[r2SCAN] Cd6Zn in R-3: softest optical mode frequency at q = 0 (negative if unstable) = 21.48 1/cm
[r2SCAN+U+rVV10] Na3Mn2Cl8 in C2/m: saturation magnetisation μ_0M_s = 0.35 T, degree of spin polarisation at the Fermi energy = 100 %
[r2SCAN] Na2UTiS4 in P2/m: atomisation energy per atom = 4.68 eV per atom, crystallographic density Dx = 4.52 g/cm³, ΔHf (incl. SOC) = -1.664 eV per atom
[r2SCAN+D3(BJ)] vanadium pentafluoride in Cc, at 1 GPa: softest optical mode frequency at q = 0 (negative if unstable) = 18.28 1/cm
[r2SCAN] a-SiN (atomic ratio Si:N = 42.9:57.1), Ti at the Si position (Ti_{Si}), mean over sites (remark: the same calculation in HSE06 failed its lab check in oxides; a learned potential made the glass): donor level (+/0) above Ev = -0.22 eV, acceptor level (0/-) above Ev = 2.47 eV, double acceptor level (-/2-) above Ev = 2.47 eV, transition level (0/2-) above Ev = 2.47 eV
[PBEsol] NbCr4Al3 in P4/mmm: magnetic moment per atom = 1.1 μ_B/atom
[HSEsol] BaPbHf2S6 in Pmn21 (remark: without LO-TO splitting): maximum zone-center phonon frequency (no LO-TO splitting) = 433 1/cm
[r2SCAN shifted to the HSE06 gap] NaBa2Fe2N3 in C2/c: calculated onset energy in excess of the band gap Eg = 0.06 eV, photon energy at which the direct absorption coefficient reaches 10 μm⁻¹ = 1.77 eV, direct absorption coefficient at 589 nm = 14 per μm, ideal solar cell efficiency for a 0.5 μm thick absorber with direct absorption only = 29.3 %
[r2SCAN] Tl2BiAsTe4 in P2/m: calculated electronic band gap = 0.3 eV
[r2SCAN+rVV10] rutile RuO2 (100)/cubic GaN (110) interface (remark: this method failed a lab check: work of separation): ideal work of separation = 3.82 J/m2
[r2SCAN] (010)-oriented Ir2Al9 surface in P21/c, outermost layer Al, subsurface Al: surface relaxation Δz of the outer Al atoms (relative to the slab center, outward positive) = -0.72 Å
[r2SCAN] LaPt2Ga3 in Cmcm: interband contribution to ε2 at 0.5 eV = 39, interband contribution to ε2 at 0.75 eV = 30, interband contribution to ε2 at 1 eV = 26, interband contribution to ε2 at 1.25 eV = 31, interband contribution to ε2 at 1.5 eV = 27, interband contribution to ε2 at 2 eV = 21
[PBEsol] MgYAu2Zn2 in P-3m1: electronic DOS in a window of about ±0.2 eV centered on the Fermi energy = 0.466 states/eV per atom
[r2SCAN] La(SeO4)F in C2/m: B0 = 56 GPa
[r2SCAN] 57R-silicon carbide: in-plane (ab) hole effective mass = 1.2 m_0, hole effective mass along the c axis = 3.1 m_0 [expt.: SiC (4H, P63mc): hole mass = 0.66 m_e (in the basal plane); SiC (6H, P63mc): hole mass = 1.85 m_e (along c)]
[r2SCAN] Ca2SnGe2 in P4/mbm: a-axis plasma energy = 4.5 eV, ħω_p,c = 3.2 eV
[HSE06] gadolinium oxyselenide in P-3m1: calculated electronic band gap = 3.2 eV [expt.: optical gap = 3.6 eV (roughly, at an unstated temperature, on a powder)]
[Boltzmann equation in r2SCAN+rVV10] Ba2MnSe3 in Pnma (remark: without scattering by spins): r2SCAN Boltzmann-transport lattice thermal conductivity anisotropy (highest/lowest direction) at room temperature = 1.90, κ_lat along the lowest-conductivity axis (T = 300 K, BTE, r²SCAN) = 1.39 W m-1 K-1, direction-averaged lattice thermal conductivity κL at room temperature from dispersion-corrected r2SCAN = 1.88 W m-1 K-1
[r2SCAN] RaMg2(AsO4)2 in R-3: As–O nearest-neighbor distance = 1.66 Å, Mg–O nearest-neighbor distance = 2.06 Å, Ra–O nearest-neighbor distance = 2.97 Å
[HSE06] (100)-oriented Sc4TiO4Se4 surface in C2/m, 6.6 Å film: electronic DOS in a window of about ±0.2 eV centered on the Fermi energy = 0.261 states/eV per atom
[HSE06] Cr2Se2IBr in Pmm2: calculated min. direct gap = 1.05 eV
[r2SCAN] Ca2Mg12Au7 in P-6: Ca 3d contribution to N(EF) in states per eV per Ca atom = 0.59, Au 5d contribution to N(EF) in states per eV per Au atom = 0.040
[HSE06] Mo2O3 in R-3c (remark: without scattering by electrons): lattice thermal conductivity κa at room temperature (Boltzmann transport, HSE06 hybrid functional) = 42.75 W m-1 K-1, lattice thermal conductivity κb at room temperature from HSE06 BTE calculations = 42.75 W m-1 K-1, HSE06 κph(300 K) along the crystallographic c axis from the Peierls–Boltzmann equation = 59.30 W m-1 K-1, isotropic average of κl at room temperature in the absence of isotopic disorder (HSE06 Boltzmann transport calculation) = 54.70 W m-1 K-1, BTE-calculated κ_latt in the direction of easiest heat flow at room temperature (DFT-HSE06) = 59.30 W m-1 K-1
[r2SCAN] Ca5Rh2Ag in I4/mcm: Ca 3d contribution to N(EF) in states per eV per Ca atom = 0.32, Rh 4d contribution to N(EF) in states per eV per Rh atom = 0.38, Ag 4d contribution to N(EF) in states per eV per Ag atom = 0.017
[r2SCAN with HSE06 band edges] Ba2MgC6O6N6 in R-3, K at the Ba position (K_{Ba}) (remark: further charges may be stable): unpaired electron count at charge 0 = 1, unpaired electron count at charge -1 = 0.00
[r2SCAN] CaPt(BO3)2 in R-3: volume = 11 Å3/atom
[r2SCAN] Cs3Ag3Sb2 in R-3m: volume = 38 Å3/atom
[rev-vdW-DF2] CaAu2Te2 in P-3m1: softest optical mode frequency at q = 0 (negative if unstable) = 35.99 1/cm
[r2SCAN+rVV10 shifted to the HSE06 gap] plutonium tetrabromide in C2/m: calculated onset energy in excess of the band gap Eg = 0.28 eV, photon energy at which the direct absorption coefficient reaches 10 μm⁻¹ = 1.83 eV, direct absorption coefficient at 589 nm = 15 per μm, ideal solar cell efficiency for a 0.5 μm thick absorber with direct absorption only = 24.5 %
[r2SCAN] KSbO2 in C2/c, at 300 K: single-grain lattice thermal conductivity κl (a axis, 100 nm grain) = 1.5 W m-1 K-1, lattice contribution to the thermal conductivity along b within one grain of size 100 nm = 0.63 W m-1 K-1, κL along c in a single 100 nm grain = 2.7 W m-1 K-1
[r2SCAN] In2S3 in R-3c, +1% biaxial strain in the (10-10) plane, other dimensions held: strain energy = 2.489 meV/atom, direction-averaged in-plane stress σip (positive for tension) = 1.736 GPa
[a fit to the RPA's screening (on r2SCAN's bands)] 3R beta-copper(I) thiocyanate: screening wavenumber = 1.24 Å⁻¹